DFT results

| formula | symmetry | system | functional | result | expt. |
|---|---|---|---|---|---|
| AgCuSn | F-43m | - | DFT-PBEsol | volume 19 Å³ per atom | - |
| Sc2GaC2 | I4/mmm | - | DFT-r2SCAN | density of states within about 0.2 eV of the Fermi level 0.376 states/eV per atom; Drude plasma energy (mean over directions) 4.166 eV; Drude plasma energy (in the basal plane) 4.231 eV; Drude plasma energy (along c) 4.032 eV; resistivity times mean free path, ρλ (mean over directions) 14.86 10⁻¹⁶ Ω m²; resistivity times mean free path, ρλ (in the basal plane) 14.36 10⁻¹⁶ Ω m² | - |
| NaNCO | R3m | - | DFT-PBEsol | hole mass (harmonic mean over directions) 2.434 m_e | - |
| AlSb-based alloy (AlAs fraction: 40%, dopant: Be, doping level: 10^19/cm³, growth temp.: 600 °C, anion share: 0.5) | - | - | VASP (PBEsol with hybrid band edges) | log10 of the holes per cm³ 18.93; log10 of the solubility per cm³ 18.21; supersaturation 0.265 eV | - |
| Zr8P7 | Fm-3m | - | DFT-r2SCAN | formation energy -1.4 eV per atom | - |
| Tl3BiI6 | C2/m | - | r²SCAN+rVV10 | net magnetic moment 0.0 μB per atom | - |
| InGa2As3 | I-4m2 | - | DFT-PBE | lattice constant a 4.173 Å; lattice constant c 17.74 Å; density 5.150 g/cm³; mean distance to the nearest neighbour 2.536 Å; shortest distance between two atoms 2.514 Å | - |
| Be3HCO3(OH) | P1 | - | DFT-r2SCAN | volume 7 Å³ per atom | - |
| ThMgCo4 | F-43m | double counting: fixed, kelvin: 600 | PBEsol+DMFT at 600 K with a fixed double counting | magnetic ions' share of the states at the poorer edge of the gap by DMFT, taken as 0 if there is no gap or a wide band sets it 0.0 % | - |
| Y3VBe2B12 | Pbam | - | DFT-r2SCAN | shear modulus 156 GPa; Young's modulus 368 GPa | - |
| AlB2-type YB2 | P6/mmm | at a pressure of 12 GPa | DFT-r2SCAN | volume 11 Å³ per atom | YB2 (P6/mmm) at ambient pressure: volume = 11.98 Å³/atom (diffraction) |
| YGe2 | I4_1/amd | - | DFT-r2SCAN | density 5.99 g/cm³; energy above competing phases 121 meV/atom; cohesive energy 4.53 eV/atom; states at Fermi level 0.34 per eV per atom | - |